## Ga4V2Zr (No. 139)
PBEsol+DMFT results
Sommerfeld coefficient γ: 6.377 mJ/(mol K²)

## CoNiS2 (No. 115), +1.5% axial strain in the [100] direction
PBEsol+DMFT results
Sommerfeld coefficient γ: 15.372 mJ/(mol K²)

## Ti2S (P-3m1)
PBEsol+DMFT results
Sommerfeld coefficient γ: 3.597 mJ/(mol K²)

## L10 IrTi
PBEsol+DMFT results
Sommerfeld coefficient γ: 5.760 mJ/(mol K²)

## AuInNi2Sn2 (No. 115), fixed Cu2InAuSn2 cell
PBEsol+DMFT results
Sommerfeld coefficient γ: 8.820 mJ/(mol K²)

## D022 AlNi3
PBEsol+DMFT results
Sommerfeld coefficient γ: 16.252 mJ/(mol K²)
measured: AlNi3 (Cu3Au type, Pm-3m): Sommerfeld coefficient 10.74 ×10⁻⁴ k_B/K per atom (zero field, fit with spin-fluctuation term, low-temperature heat capacity)

## Ag4PdRh (No. 47)
PBEsol+DMFT results
Sommerfeld coefficient γ: 14.130 mJ/(mol K²)

## Rh2NiIn4 (I4/mmm)
PBEsol+DMFT results
Sommerfeld coefficient γ: 8.792 mJ/(mol K²)

## L12 GeNi3
PBEsol+DMFT results
Sommerfeld coefficient γ: 7.896 mJ/(mol K²)

## AgTi2 (No. 139), +1.5% strain along the [100] axis, no transverse cell relaxation
PBEsol+DMFT results
Sommerfeld coefficient γ: 4.716 mJ/(mol K²)

## Hf2Ir3Ni3 (No. 47)
PBEsol+DMFT results
Sommerfeld coefficient γ: 20.976 mJ/(mol K²)

## FeGa5Os4 (No. 123), biaxial ε_∥ = -0.8%, (110) plane
PBEsol+DMFT results
Sommerfeld coefficient γ: 27.32 mJ/(mol K²)

## As3BiRu2 (No. 6)
PBEsol+DMFT results
Sommerfeld coefficient γ: 0.570 mJ/(mol K²)

## CoHf2Sn3 (No. 65)
PBEsol+DMFT results
Sommerfeld coefficient γ: 16.572 mJ/(mol K²)

## Te2V (No. 186)
PBEsol+DMFT results
Sommerfeld coefficient γ: 20.991 mJ/(mol K²)

## Sc3RhGaAl2Sn2, (010) film, about 12 Å thick ({10-10} on the underlying hexagonal axes)
PBEsol+DMFT results
Sommerfeld coefficient γ: 11.817 mJ/(mol K²)

## Co3Rh2 (No. 166), (10-11) face, 4.5 Å thick film
PBEsol+DMFT results
Sommerfeld coefficient γ: 114.10 mJ/(mol K²)

## B2LaORh2 (No. 139), +3% shear deformation between [110] and [001]
PBEsol+DMFT results
Sommerfeld coefficient γ: 5.052 mJ/(mol K²)

## MnP (Cmcm)
PBEsol+DMFT results
Sommerfeld coefficient γ: 4.626 mJ/(mol K²)
measured: MnP (Pnma): Sommerfeld coefficient 8.3 mJ/(mol K²) (roughly)

## Ni5GeAs2, (001) film, about 11 Å thick (on the ordered crystal's own axes)
PBEsol+DMFT results
Sommerfeld coefficient γ: 9.712 mJ/(mol K²)

## C4Ti3W (No. 38)
PBEsol+DMFT results
Sommerfeld coefficient γ: 8.880 mJ/(mol K²)

## L12 TaCo3 (Pm-3m)
PBEsol+DMFT results
Sommerfeld coefficient γ: 11.304 mJ/(mol K²)

## CaFeSi2 (No. 63), fixed CaFeGe2 cell
PBEsol+DMFT results
Sommerfeld coefficient γ: 21.376 mJ/(mol K²)

## Co2Ge2ScZn (No. 164), (11-20) face, 4.0 Å thick film
PBEsol+DMFT results
Sommerfeld coefficient γ: 18.084 mJ/(mol K²)

## Co3Ni5 (No. 123), fixed Co3Cu5 cell
PBEsol+DMFT results
Sommerfeld coefficient γ: 226.56 mJ/(mol K²)

## C6VZr5 (No. 12)
PBEsol+DMFT results
Sommerfeld coefficient γ: 8.96 mJ/(mol K²)

## NbS3SeW (No. 156)
PBEsol+DMFT results
Sommerfeld coefficient γ: 7.794 mJ/(mol K²)

## NiPt3 (No. 47), (110) face, 6.6 Å thick film
PBEsol+DMFT results
Sommerfeld coefficient γ: 42.56 mJ/(mol K²)

## CdFe2Mn2Ta (No. 5)
PBEsol+DMFT results
Sommerfeld coefficient γ: 64.08 mJ/(mol K²)

## Ba2Cd4CoIr (No. 38)
PBEsol+DMFT results
Sommerfeld coefficient γ: 21.768 mJ/(mol K²)

## FeMnSn2 (No. 123)
PBEsol+DMFT results
remark: not the ground state
Sommerfeld coefficient γ: 45.08 mJ/(mol K²)

## Cr2P4RhRu (No. 6)
PBEsol+DMFT results
remark: not the ground state
Sommerfeld coefficient γ: 29.392 mJ/(mol K²)